Table 1. Ionization potential of some elements
Element	IE (eV)
vanadium	6.75
chromium	6.77
manganese	7.43
iron	7.90
cobalt	7.88
nickel	7.64
copper	7.73
zinc	9.39
gallium	6.00
germanium	7.90